Computed values

Na2ZnTiSe4 (sodium zinc titanium selenide) in No. 121, element: Na
functional: a learned potential, harmonic, on a structure that the potential relaxed and DFT didn't
upper-to-lower edge frequency ratio of the lowest phonon band gap (machine-learning potential, 1 if no gap): 1.07
zero-point energy from a machine-learned potential: 26.6 meV/atom
vibrational entropy at 298 K from a machine-learning potential: 312.0 J/(mol K)
MLIP-predicted mean sodium phonon frequency: 111 cm^-1
MLIP-predicted per-axis RMS thermal displacement of Na atoms at 298 K: 0.198 Å

intermetallic CaSn3 in No. 221
functional: PBEsol, harmonic
edge ratio ν_high/ν_low of the lowest-frequency vibrational band gap calculated with PBEsol (1 if no gap opens): 1.41
harmonic ZPVE at the GGA-PBEsol level: 18.6 meV/atom
vibrational contribution to the entropy at T = 298 K from DFT-PBEsol: 183.6 J/(mol K)

KNa2B3O6 in No. 9, element: Na
functional: a learned potential, harmonic, at constant volume, on a structure that the potential relaxed and DFT didn't
harmonic phonon heat capacity at 298 K calculated with a machine-learned potential: 193 J/(mol K)

KBBF (KBe2(BO3)F2) in R32
functional: PBEsol, harmonic, at constant volume
constant-volume heat capacity at 298 K (PBEsol, harmonic approximation): 141.3 J/(mol K)

ordered InSb0.5P0.5 in No. 115
functional: PET-OMAD-S (machine-learned potential)
direction-averaged CLTE at room temperature: 5.843 ppm/K
Grüneisen parameter at room temperature: 0.684
constant-pressure heat capacity (Cp) at room temperature: 47.22 J/(mol K)
standard entropy at 298.15 K: 77.32 J/(mol K)

ordered Nb0.5Ta0.5Mo in No. 65
functional: PET-OMAD-S (machine-learned potential)
lowest optical phonon frequency at Γ (imaginary shown as negative): 87.34 cm^-1
direction-averaged CLTE at room temperature: 6.104 ppm/K
Grüneisen parameter at room temperature: 1.605
constant-pressure heat capacity (Cp) at room temperature: 47.50 J/(mol K)
standard entropy at 298.15 K: 64.04 J/(mol K)

Na2ZnSiSe4 in No. 121
functional: PET-OMAD, quasi-harmonic to first order, at constant pressure (on a structure that the potential relaxed and DFT didn't)
heat capacity at constant pressure at 300 K by a learned potential: 196.8 J/(mol K)

orthorhombic perovskite CaVO3, double counting: following, kelvin: 600
functional: PBEsol+DMFT at 600 K, paramagnetic
DMFT gap in the paramagnetic phase: 0.0 eV
correlation-induced mass enhancement calculated with DMFT: 1.8
Sommerfeld coefficient γ per formula unit from DMFT: 10.0 mJ/(mol K²)
largest long-lived local moment along one axis in paramagnetic DMFT: 0.5 μ_B
max. local √⟨m_z²⟩ (DMFT): 1.58 μ_B
lab value: CaVO3 (Pnma): Sommerfeld coefficient = 9.25 mJ/(mol K²) (below 20 K, by heat-pulse calorimetry, on a polycrystal)

RhCuAl2 in Fm-3m
functional: PBEsol
lowest optical phonon frequency at Γ (imaginary shown as negative): 136.0 cm^-1
direction-averaged CLTE at room temperature: 12.80 ppm/K
Grüneisen parameter at room temperature: 2.245
constant-pressure heat capacity (Cp) at room temperature: 94.36 J/(mol K)
standard entropy at 298.15 K: 120.00 J/(mol K)

LiDy2Rh2Bi2 in P-4m2
functional: a learned potential, quasi-harmonic to first order, at constant pressure, on a structure that the potential relaxed and DFT didn't
heat capacity at constant pressure at 300 K by a learned potential: 170.8 J/(mol K)

delafossite CuGaO2 in No. 166, external pressure of 10 GPa
functional: PBEsol
lowest optical phonon frequency at Γ (imaginary shown as negative): 126.8 cm^-1
direction-averaged CLTE at room temperature: 5.081 ppm/K
in-plane (⊥ c) coefficient of linear thermal expansion at room temperature: 7.425 ppm/K
linear expansion coefficient α∥c at room temperature: 0.393 ppm/K
Grüneisen parameter at room temperature: 1.000
constant-pressure heat capacity (Cp) at room temperature: 75.52 J/(mol K)

YZrTi2Si2 (yttrium zirconium titanium silicide) in No. 129
functional: PET-OMat, quasi-harmonic to first order, at constant pressure, on a structure that the potential relaxed and DFT didn't
heat capacity at constant pressure at 300 K by a learned potential: 138.6 J/(mol K)